Calculated properties

Formula & Symmetry & Case & Theory & Remark & Result & expt. \\
\hline
CuS$_5$TaZr & Cmc2$_1$, orthorhombic & - & HSE & - & theoretical lowest direct bandgap 0.68 eV; theoretical SOC-corrected band gap 0.68 eV & - \\
AlH$_6$LiMg & P6$_3$, hexagonal & - & HSE & - & theoretical lowest direct bandgap 4.33 eV & - \\
AsLaTe & Pnma, orthorhombic & - & HSE & - & theoretical lowest direct bandgap 0.46 eV; theoretical SOC-corrected band gap 0.39 eV & - \\
AgSnAsTe3 & P21/m & - & HSE & - & theoretical lowest direct bandgap 0.92 eV; theoretical SOC-corrected band gap 0.57 eV; theoretical lowest direct energy gap with spin–orbit effects 0.86 eV & - \\
Mg$_3$SSe$_2$ & Cc, monoclinic & - & HSE & - & theoretical lowest direct bandgap 3.85 eV; theoretical SOC-corrected band gap 3.76 eV & - \\
ScHfGe2N5 & Pnma & - & r²SCAN & - & theoretical lowest direct bandgap 1.65 eV & - \\
GeSe$_4$Yb$_2$ & P2$_1$/m, monoclinic & - & HSE & - & theoretical lowest direct bandgap 1.15 eV & - \\
C$_{10}$H$_{17}$NO$_5$S & P$\bar{1}$, triclinic & - & r2SCAN+rVV10 & - & theoretical lowest direct bandgap 5.08 eV & - \\
CdF$_6$MoTl & P$\bar{3}$1c, trigonal & - & HSE & - & theoretical lowest direct bandgap 3.54 eV & - \\
CsCaPmCl6 & P-31c & - & r2SCAN+rVV10 & 4f levels left out & theoretical lowest direct bandgap 5.87 eV & - \\
Be$_2$MgS$_3$ & Cmc2$_1$, orthorhombic & - & HSE & - & theoretical lowest direct bandgap 5.06 eV; volumetric mass density 2.30 g/cm^3; decomposition energy ΔE$_d$ (compound minus competing phases) 39 meV per atom & - \\
F$_3$NV$_2$ & P4/mmm, tetragonal & - & r2SCAN+U & - & theoretical lowest direct bandgap 0.97 eV & - \\
CdCl2 & R-3m & on the r2SCAN+rVV10 structure & HISS & - & theoretical lowest direct bandgap 5.86 eV & band gap 6.4 eV (single crystal, near-normal-incidence reflectance) \\
O$_3$Rb$_2$Th & Immm, orthorhombic & - & HSE & - & theoretical lowest direct bandgap 4.04 eV & - \\
Ga$_2$(TeO$_3$)$_3$·3H$_2$O & R3c, rhombohedral & - & HSE & - & theoretical lowest direct bandgap 5.30 eV; theoretical SOC-corrected band gap 5.26 eV; theoretical lowest direct energy gap with spin–orbit effects 5.26 eV & - \\
GaIrS & Pmn2$_1$, orthorhombic & - & HSE & - & theoretical lowest direct bandgap 1.56 eV; theoretical SOC-corrected band gap 1.08 eV; theoretical lowest direct energy gap with spin–orbit effects 1.26 eV & - \\